First-principles data

fluorite-type lanthanum dihydride in Fm3̄m, +3% biaxial strain parallel to (001) | SevenNet-0 (machine-learned potential) | lowest optical phonon frequency at Γ (imaginary shown as negative): 569.6 1/cm
Ba₃Cd₂Li₂S₆ in R3̄m | DFT-HSE06 | calculated smallest direct gap: 3.08 eV
zinc-blende aluminum phosphide in F4̄3m | HSE06@PBE | calculated direct band gap: 4.147 eV; vs lab value: smallest direct gap 3.62 eV (zincblende, 300 K, excitonic gap, photoluminescence)
BeF₅Sb in P1 | r²SCAN+rVV10 | V/N: 13.9 Å3/atom
Ca₄Ir₃Y₃ in Im3̄m | DFT-r2SCAN | net magnetic moment μ: 0.00 μB/atom
AuBiO₂ in C2/c | r²SCAN+D4 | frequency of the softest optical mode at the Brillouin-zone center: 52 1/cm | top of the phonon spectrum at Γ with the LO–TO correction applied: 639 1/cm
delafossite copper indium oxide in R3̄m | DFT-PBEsol | V/N: 13.7 Å3/atom; vs lab value: volume 13.60 Å³/atom (diffraction)
Cu₃Li₈Sb₄ in P4̄3m, spin-restricted | DFT-r2SCAN | E_f: -0.49 eV/atom
α-germanium telluride, +1% biaxial strain parallel to (0001) | DFT-r2SCAN | lattice strain Δd/d_0 of the (0001) planes: -1.038 %
Co₁₆In₈ScZr₇ in I4mm | DFT-r2SCAN | V/N: 15.6 Å3/atom
P₄Pd₂Sr in I4/mmm | DFT-r2SCAN | density: 5.16 g/cm3 | formation energy with respect to competing phases: 47 meV per atom | total density of states (TDOS) at E_F: 0.12 per eV per atom
B2 CoGa in Pm3̄m | DFT (LDA) | V/N: 11.1 Å3/atom; vs lab value: volume 11.92 Å³/atom (diffraction)
F₇Hg₂Rb₃ in I4/mmm | DFT-r2SCAN | V/N: 19.7 Å3/atom
CuGa₃Ru₄ in Im3̄m | DFT-PBE | V/N: 13.6 Å3/atom
Ba₂O₆TeZn in C2/m | DFT-r2SCAN | static dielectric constant ε_0: 18.4
BiCaClO₂ in P2₁/m | r²SCAN+rVV10 | density: 5.41 g/cm3 | formation energy with respect to competing phases: 18 meV per atom | atomization energy per atom: 4.60 eV/atom